First-principles data

DFT (r2SCAN) run on lithium copper silicide LiCu2Si (space group Fm-3m) finished: cell volume per atom = 11.6 Å³ per atom [experiment: volume = 12.04 Å³/atom (diffraction)]
r2SCAN+rVV10 and r2SCAN run on cesium telluride Cs2Te5 (space group Cmcm) finished: band center of the strongest IR absorption = 77 cm^-1, maximum IR mode intensity = 344 km/mol, combined IR intensity of all vibrational modes = 843 km/mol, ω_LO,max = 172 cm^-1
r2SCAN with spin–orbit coupling run on tin selenohypodiphosphate (space group P2_1/c), free carriers (electrons) finished: Seebeck coefficient α for a doping density of 1e+18/cm³ at 900 K = -629 μV/K, Seebeck coefficient α for a doping density of 1e+19/cm³ at 900 K = -432 μV/K, Seebeck coefficient α for a doping density of 1e+20/cm³ at 900 K = -236 μV/K, Seebeck coefficient α for a doping density of 1e+21/cm³ at 900 K = -68 μV/K
the Bethe-Salpeter equation (on r2SCAN's bands) run on barium titanium tungsten oxide BaTiWO6 (space group Pmc2_1) finished: E_b^BSE (lowest singlet exciton) = 0.446 eV, splitting between the lowest singlet and the lowest bright exciton = 0.000 meV, energy difference ΔE between the first non-dark singlet state and the lowest singlet state = 0.000 meV, total oscillator strength per unit volume of the lowest-energy bright exciton = 1.27 per nm³, oscillator strength f of the lowest-energy bright exciton, maximized over light polarization = 3.8 per nm³, ΔE_ST = 35.1 meV
DFT (r2SCAN) run on ThCoGa4 intermetallic (space group Cmcm) finished: elastic constant C44 = 49.2 GPa, elastic constant C55 = 80.7 GPa, elastic constant C66 = 50.5 GPa
DFT (r2SCAN) run on ZrCu6In6 intermetallic (space group Immm) finished: color coordinate L* = 80, redness (a*) = 1, b* value = -5, chroma (C*_ab) = 5
DFT (r2SCAN) run on yttrium dodecaboride (space group Fm-3m) finished: phonon cutoff frequency = 1048 cm^-1, centroid of the phonon DOS = 625 cm^-1, Debye temperature θ_D from the average phonon frequency = 1200 K, maximum phonon gap = 42 cm^-1, E_ZPE = 116.3 meV per atom, c_V(298 K) = 0.760 J g⁻¹ K⁻¹ [experiment: Debye temperature = 1040 K (cubic, approximate)]
r2SCAN+rVV10 run on C14H14Cl2N4Zn (space group P2_1) finished: elastic constant C46 = 5.4 GPa
MS0 run on Ta5Al3 (space group Fmmm), Sc substituting for Ta (14-fold site), 1 in 20 (remark: doubtful: it includes the strain energy of another functional's geometry) finished: substitution energy E_sub = 0.44 eV
r2SCAN+rVV10 run on Ca2LaCuSe4 (space group Cmcm) finished: energy above hull (E_hull) = 37 meV per atom, cohesive energy of the solid = 4.86 eV/atom, crystal density = 5.06 g/cm³
GFN1-xTB (tight binding) run on Ge5Si10C (space group P3m1), +2% biaxial strain in the (0001) plane finished: cell volume per atom = 22.0 Å³ per atom
HSE06+D3 run on CdSbS2Br (space group C2/m) finished: theoretical E_g (direct) = 2.44 eV, crystal density = 5.34 g/cm³, formation energy with respect to competing phases = -16 meV per atom
hybrid DFT (HSE06) run on LaTiPt2Zn intermetallic (space group I-4m2) finished: density of states N(E) averaged over approximately E_F ± 0.2 eV = 0.737 states/eV per atom
DFT (r2SCAN) run on copper gallium aluminum selenide Cu4Ga3AlSe8 (space group P1) finished: Pugh ratio (K/G) = 2.19, v_l = 4.60 km s⁻¹, shear-wave speed c_s = 2.45 km s⁻¹, average acoustic velocity = 2.74 km s⁻¹, characteristic Debye temperature Θ = 292 K, minimum lattice thermal conductivity = 0.68 W/m-K
DFT (r2SCAN) run on Zn2Ge2As3P (space group C2), at 600 K finished: Λ_median of heat-carrying phonons = 99 nm, thermal-conductivity-weighted median phonon group velocity = 2.8 km s⁻¹, κ-weighted median phonon relaxation time = 28 ps
DFT (PBEsol) run on Ti4InSbN2 (11-20) (space group P-6m2), 4.7 Å film finished: theoretical band-gap energy = 0.00 eV
DFT (r2SCAN) run on lanthanum cobalt gallium carbide La2Co2GaC (space group Immm) finished: cell volume per atom = 18.9 Å³ per atom
hybrid DFT (HSE06) run on actinium rhodium bromide AcRhBr (space group R-3m) finished: theoretical band gap with SOC = 0.00 eV
DFT (r2SCAN) run on CuRhO2 (space group P63/mmc), at 300 K finished: cubic anharmonicity of the forces at classical thermal amplitudes as a percentage of the harmonic term = 15, % of heat-carrying phonon scattering from 4ph processes = 14, tunnelling contribution as a percentage of thermal conductivity = 0.00
r2SCAN with HSE06 band edges run on zinc thiogallate (space group P-42m), Co_{Zn} defect (remark: further charges may be stable) finished: ZPL (e⁻ capture at q = +1) = 2.57 eV, relaxation energy for electron capture in charge state +1 = 0.31 eV, average phonon energy ⟨ħω⟩ for electron trapping at a defect of charge +1 = 33 meV, Huang–Rhys factor (lower bound) for electron capture in the +1 charge state = 9.5, classical ΔE_b for nonradiative electron capture at charge +1 = 4.09 eV, emission peak energy for radiative electron capture in charge state +1 = 2.26 eV
DFT (PBEsol) run on barium calcium silver arsenide BaCaAg2As2 (space group P-3m1), -1.5% uniaxial strain along [11-20] finished: cell volume per atom = 23.9 Å³ per atom
SG4 run on strontium lanthanum copper antimonide SrLaCu2Sb2 (space group P-3m1), (11-20) surface, 4.4 Å film finished: work function Φ = 3.07 eV
DFT (r2SCAN) run on V2CoB2 (space group P4/mbm) finished: net magnetization = 0.60 T, Fermi-level spin polarization = 12 %
DFT (r2SCAN) run on zirconium tantalum nitride Zr4TaN4 (space group I4/m), +3% biaxial strain in the (001) plane finished: lattice parameter a = 7.303 angstrom, c = 4.573 angstrom, crystal density = 8.195 g/cm³, avg. NN distance r_NN = 2.274 angstrom, distance from tantalum to the closest atom in its first coordination shell = 2.267 angstrom, longest Ta–neighbour distance in the first coordination sphere = 2.267 angstrom
r2SCAN+rVV10 run on SiCl3F (space group Pnma) finished: per-atom electron population of the occupied Si(3p) states = 1.0, silicon 3p band centre (filled states only, valence band top at zero) = -3.53 eV, per-atom electron population of the occupied Cl(3p) states = 5.3, chlorine 3p band centre (filled states only, valence band top at zero) = -1.39 eV, per-atom electron population of the occupied F(2p) states = 5.6, fluorine 2p band centre (filled states only, valence band top at zero) = -3.98 eV
r2SCAN+U run on CaVxTi1−xO3 (x = 0.25) (space group Pnma), chemically disordered alloy finished: mixing energy = 2.4 meV per atom, regular solution parameter Ω = 0.064 eV per shared site, total spin moment per atom = 0.00 Bohr magnetons per atom, crystal density = 4.10 g/cm³, excess volume over the linear Vegard interpolation between end members = 0.1 %
r2SCAN+rVV10 run on C2H9N5O7 (space group P-1) finished: per-atom electron population of the occupied C(2p) states = 2.5, carbon 2p band centre (filled states only, valence band top at zero) = -5.69 eV, per-atom electron population of the occupied H(1s) states = 0.5, hydrogen 1s band centre (filled states only, valence band top at zero) = -7.54 eV, per-atom electron population of the occupied O(2p) states = 4.5, oxygen 2p band centre (filled states only, valence band top at zero) = -3.75 eV
DFT (r2SCAN) run on Ag2SiS3 (space group Cc) finished: largest electro-optic tensor element r_ij = 5.29 pm/V, largest EO figure of merit n³r = 78.5 pm/V, maximum n³r/ε with ε along the applied field = 8.55 pm/V
DFT (LDA) run on Hf2RhAl3 intermetallic (space group R-3m) finished: density of states N(E) averaged over approximately E_F ± 0.2 eV = 0.799 states/eV per atom
DFT (r2SCAN) run on Na3MnNp2N6 (space group C2/m) finished: principal component of the electric field gradient at the manganese site = -5.23 ×10²¹ V/m², EFG asymmetry parameter η at the Mn site = 0.17, absolute value of eQV_zz/h at the manganese nucleus = 41.8 MHz, highest ν_NQR(Mn) = 12.5 MHz
r2SCAN+rVV10 run on Ag(111)/Pd4S(100) finished: ideal work of separation = 2.90 J/m², shortest nearest-neighbour distance across the interface = 2.72 angstrom, Φ(Ag) − Φ(Pd4S) = -0.300 eV
DFT (r2SCAN) run on TiTa2W5 intermetallic (space group I4/mmm) finished: elastic constant C11 = 370 GPa, elastic constant C12 = 207 GPa, elastic constant C13 = 199 GPa, elastic constant C33 = 373 GPa, elastic constant C44 = 67.7 GPa, elastic constant C66 = 65.8 GPa